We ran r2SCAN shifted to the HSE06 gap on Li4PbPdO6 (C2, #5) and found that its refractive index (589 nm, nearly ⊥ ab plane) is 2.24, its principal refractive index at 589 nm (3° from a) is 2.34 and its refractive index along the b axis at 589 nm is 2.37.
Measurements on unstrained Cu2HgGeS4 (high-temperature orthorhombic, Pmn21) find a band gap of 1.6 eV. When stannite-type Cu2HgGeS4 (+2% biaxial strain in the (100) plane, other dimensions held) is calculated with HSE06, the computed bandgap is 1.1 eV.
We ran r2SCAN with HSE06 band edges on silicon incorporated on the arsenic sublattice in Zn4O(AsO4)2 (P21/c, #14) (site 4e at 0.0 0.52 0.21) (remark: further charges may be stable) and found that its (0/-) thermodynamic transition level above the valence band edge is 1.19 eV and its (0/-) thermodynamic transition level below the conduction band edge is 2.61 eV.
We ran r2SCAN on HfTa5Nb4 (P4/mmm, #123) and found that its L* is 73, its CIELAB red-green coordinate a* is 7, its colour coordinate b* is -1 and its chroma in the CIE L*a*b* colour space is 7.
Experimentally, SnGeS3 (P21/c) has b = 10.22, c = 6.873 Å (on the paper's own axes). When SnGeS3 (P21/c, #14) is calculated with OFR2, the a-axis length is 7.343 Å, the lattice parameter b is 10.191 Å, the c-axis lattice parameter is 6.821 Å and the lattice angle β is 105.14 degrees.
When Ba2Zn3Al (Fmmm, #69) is calculated with r2SCAN, the ΔHf is -0.2 eV/atom.
We ran HSEsol on Cu3Ti-type Cu3Sn (001) (9.6 Å film) (remark: doubtful: it includes the strain energy of another functional's geometry) and found that its surface formation energy is 1.1 J m⁻².
We ran r2SCAN on SnTeO4 (Pnc2, #30) (remark: has imaginary modes) and found that its high-frequency dielectric constant is 5.22, its optical refractive index is 2.28, its double refraction is 0.179, its reflectivity below the band gap is 0.153, its electronic contribution to the polarizability is 11.1 Å³ per formula unit and its highest polar LO phonon frequency is 696 cm⁻¹.
In the lab, H3PO4 (monoclinic, P21/c) at ambient pressure shows a density of 2 g/cm³ (single crystal, 298 K, X-ray lattice constants). We ran HSE06+D3 on H3PO4 (Cm) (at 1 GPa) and found that its a-axis length is 5.718 Å, its lattice parameter b is 6.348 Å, its c-axis lattice parameter is 4.486 Å, its ρ is 2.277 g cm⁻³, its avg. NN distance rNN is 1.105 Å and its minimum distance from H to its nearest neighbors is 0.972 Å.
When Pb2SnSeTe2 (Imm2, #44) is calculated with DD-r2SCANH, the computed bandgap is 0.5 eV.
When Ta2Nb2Ni5 (Immm, #71) (on the lattice of Ta2Nb2Ir5) is calculated with r2SCAN, the avg. NN distance rNN is 2.662 Å and the avg. NN distance at the Ni site (12 neighbors) is 2.790 Å.
When BaPd5As3 (Cmcm, #63) is calculated with r2SCAN, the mean Bader atomic volume of barium is 26.1 Å³, the mean Bader atomic volume of palladium is 17.8 Å³ and the mean Bader atomic volume of arsenic is 18.5 Å³.
We ran r2SCAN on La2PtZn4Ga3 (P-4m2, #115) and found that its imaginary part of the interband dielectric function at 3 eV is 11 and its imaginary part of the interband dielectric function at 5 eV is 8.2.
When Zr2SnGeO8 (Cmmm, #65) is calculated with HSE06, the computed bandgap is 3.5 eV.
When Ag substituting for Na (site 1 of 2) in Na2TlSbI6 (R3) (1 in 8) is calculated with SevenNet-0 (machine-learned potential), the substitution energy E_sub is 2.2 eV.
When Pt3SeS3Te2 (P3m1, #156) (+2.4% biaxial strain in the (0001) plane) is calculated with r2SCAN+D3(BJ), the electronic DOS in a window of about ±0.2 eV centered on the Fermi energy is 0.382 states/eV per atom, the strain energy is 12.65 meV per atom and the ⟨σ∥⟩ (tension positive) is 4.155 GPa.